compound & space group & case & theory & remark & result & lab value \\
\hline
Na2Si2O5 & #14 & - & r²SCAN & - & mean on-site interatomic force constant (IFC) for Na 57 N/m; mean on-site interatomic force constant (IFC) for Si 768 N/m; mean on-site interatomic force constant (IFC) for O 345 N/m & - \\
Mn3Ru3ZnP4 & #187 & (11-20) surface, P-terminated, with Ru beneath & r²SCAN & - & outward displacement of the outermost P atoms relative to the slab centre -0.02 Å & - \\
YVFe2 & #123 & - & r²SCAN & - & unscreened Drude plasma energy 3.92 eV; minimum unscreened plasma energy over polarizations 3.03 eV; first (lowest) plasmon energy 14.15 eV; plasmonic figure of merit −ε′/ε″ at 633 nm 0.15; solar-weighted absorptance of an optically thick sample 40 %; light transmittance τv of a 10 nm layer 22 % & - \\
Al2CS & #33 & - & the study of doping limits (r2SCAN, against HSE06's band edges) & - & p-type doping limit relative to the valence band maximum 1.12 eV; n-type doping limit below the conduction band minimum 0.36 eV & - \\
FeWP2 & P63/mmc & - & PET-OMat-S (machine-learned potential) & - & elastic stiffness coefficient c44 170.8 GPa; Hill-averaged Poisson ratio 0.285; longitudinal sound speed in the polycrystalline material 5.665 km/s; transverse acoustic velocity vT in polycrystalline form 3.104 km/s; θD^el 435.3 K & - \\
Ni2Cu2Al3 & I4mm & +1.2% biaxial strain in the (001) plane & GGA-PBEsol & - & V/N 12.1 Å³ per atom & - \\
IrAsS4 & C2/m & - & r2SCAN with spin–orbit coupling & The undoped crystal's own electrons and holes change the coefficient by 10 μV/K or more up to 10¹⁹ per cm³ at 600 K and up to 10²⁰ at 900 K, and the second set's often at heavier doping and lower temperature too. Those values, of which some even have their sign reversed, hang on the gap, and on giving electrons and holes the same relaxation time. r2SCAN usually makes a gap too narrow. HSE06 gives these bands a gap of 0.91 eV & σ/τ (no doping, third principal direction, T = 300 K) 0.00093 ×10¹⁸ per Ω m s; σ/τ (no doping, third principal direction, T = 600 K) 0.089 ×10¹⁸ per Ω m s; σ/τ (no doping, third principal direction, T = 900 K) 0.48 ×10¹⁸ per Ω m s & - \\
ZnCdTe (Zn fraction 0.1875)/Hg0.6875Cd0.3125Se0.1875Te0.8125 heterostructure (substrate: CdTe(001)) & - & - & HSE06 with spin–orbit coupling & a layer has next to no gap & CBM of the second layer relative to the first layer -0.999 eV; VBM of the first layer relative to the second layer -0.261 eV; calculated bandgap of the first layer 1.285 eV; calculated bandgap of the second layer 0.024 eV & - \\
NdP3O9·3H2O & #174 & - & r²SCAN & - & energy offset between the first and second valence bands 0.09 eV & - \\
Ca2Au2In & #71 & - & r²SCAN & - & unscreened plasma frequency 4.74 eV; Fermi velocity vF (rms) 6.59 ×10⁵ m/s; interconnect figure of merit ρλ 16.4 ×10⁻¹⁶ Ω m²; lowest plasma frequency ωp 3.58 eV; Drude plasma energy (maximum over directions) 5.55 eV; resistivity × MFP along the best axis 12.7 ×10⁻¹⁶ Ω m² & - \\
Ta3Ga7 & #12 & - & r²SCAN & - & ΔEf -0.13 eV atom⁻¹ & - \\
eta-Ti3N2 & - & - & r²SCAN & - & absorption cross section per particle volume (C_abs/V) for a small sphere immersed in water, 400 to 700 nm 19 μm²/μm³; absorption cross section per particle volume (C_abs/V) for a small sphere immersed in water, 700 to 1350 nm 4.5 μm²/μm³ & - \\
Co4Al & #87 & - & r²SCAN & - & number of electrons in occupied 3d states per Co atom 7.8; cobalt 3d band centre (filled states only, Fermi level at zero) -2.70 eV; number of electrons in occupied 3p states per Al atom 2.7; aluminum 3p band centre (filled states only, Fermi level at zero) -4.23 eV & - \\
CaBi2S4 & R-3m & sheet, 1 layer & HISS & - & calculated direct band gap 2.856 eV & - \\
MnGa2 & #191 & - & rev-vdW-DF2 & - & net spin moment 0.00 Bohr magnetons per atom & - \\
Fe2Pd3Pt & #63 & - & r²SCAN & - & average Fe Bader charge 0.81 e; average Pd Bader charge -0.30 e; average Pt Bader charge -0.71 e & - \\
Ba2InSbO & #11 & - & r2SCAN+rVV10 & - & number of electrons in occupied 5s states per Sb atom 1.7; normalized first moment of the occupied Sb 5s projected density of states about the VBM -8.98 eV; number of electrons in occupied 5p states per Sb atom 4.3; normalized first moment of the occupied Sb 5p projected density of states about the VBM -1.94 eV; number of electrons in occupied 2p states per O atom 5.1; normalized first moment of the occupied O 2p projected density of states about the VBM -3.63 eV & - \\
Au8ZnGe2 & #12 & - & r²SCAN & - & number of electrons in occupied 5d states per Au atom 9.7; gold 5d band centre (filled states only, Fermi level at zero) -4.63 eV; number of electrons in occupied 3d states per Zn atom 10; zinc 3d band centre (filled states only, Fermi level at zero) -7.55 eV; number of electrons in occupied 4s states per Ge atom 1.7; germanium 4s band centre (filled states only, Fermi level at zero) -8.48 eV & - \\
Li5BiMgSn5O16 & #20 & - & r²SCAN & - & V/N 11.9 Å³ per atom & - \\
Mg5Ir6Sn & #65 & - & r²SCAN & - & stiffness coefficient c11 310 GPa; stiffness coefficient c12 80.7 GPa; stiffness coefficient c13 121 GPa; stiffness coefficient c22 305 GPa; stiffness coefficient c23 124 GPa; stiffness coefficient c33 268 GPa & - \\
LaFe2Ge2 & #139 & - & r²SCAN & - & density ρ 7.18 g/cm^3 & - \\
TiTaGaN & #187 & - & r²SCAN & metallic, and in good metals electrons carry most of the heat & K/μ 1.84; longitudinal sound velocity 5.91 km/s; speed of sound (transverse waves) 3.32 km/s; vm 3.69 km/s; θD 464 K; minimum phonon thermal conductivity 1.2 W/(m·K) & - \\
BaMgCo2F8 & #2 & - & r2SCAN+U & - & net spin moment 0.00 Bohr magnetons per atom & - \\
Y2NBi & #129 & - & r²SCAN & - & lowest optical phonon frequency at Γ (imaginary shown as negative) 51.19 cm⁻¹ & - \\
GaSb (110)–Ru2Si interface & - & - & r2SCAN with HSE06 band edges & this method failed a lab check: a barrier's change between two contacts on one III–V crystal; this method failed a lab check: a barrier's change between two nitrides or other such compounds on Si or Ge & barrier height ΦBn 0.23 eV; barrier height ΦBp 0.31 eV & - \\
Zn2AuInO4 & R-3m & (10-17) surface & r²SCAN & - & γ_surf 1.09 J m-2 & - \\
cubic YOF & #216 & - & r²SCAN & - & V/N 13.0 Å³ per atom & YOF (R-3m): volume 13.10 Å³/atom (diffraction) \\
PdIrO4 & #109 & - & r²SCAN & - & minimum iridium–oxygen bond distance d_min 1.93 Å; minimum palladium–oxygen bond distance d_min 1.99 Å & - \\
MgMn2O(PO4)2 & #62 & - & r2SCAN+U & - & calculated minimum direct band gap 1.27 eV & - \\
ScGeTe & #129 & spin-orbit: if heavy & the bands' velocities (r2SCAN, with PBEsol's spin-orbit correction) & - & r2SCAN plasma frequency 5.16 eV & - \\
Gd2FeCoSi2 & #115 & - & r²SCAN & - & μ_0M_s 1.54 T; P(EF) 22 % & - \\
YRhPtAu & #47 & - & r²SCAN & - & number of electrons in occupied 5d states per Au atom 9.6; gold 5d band centre (filled states only, Fermi level at zero) -4.67 eV & - \\